Calculated properties

Li3MnFe2(BO3)3 in P1, no. 1 by r2SCAN+U → magnetic moment 0.00 μB/atom
VPtSSe3 in Pm, no. 6 by r2SCAN+D3(BJ) → lowest optical phonon at the zone centre (negative if imaginary) 96.36 cm⁻¹
calcium oxide (CaO), r2SCAN-optimized structure by r2SCANh → theoretical band gap 5.08 eV [experiment: band gap = 7.0 eV]
Ba-Sr-Na compound Ba2SrNa in Pmmm, no. 47 by PET-MAD-S 1.6 (machine-learned potential) (remark: doubtful: it relaxed to a cell whose proportions differ from the given one's by over 8%) → formation energy 0.04 eV/atom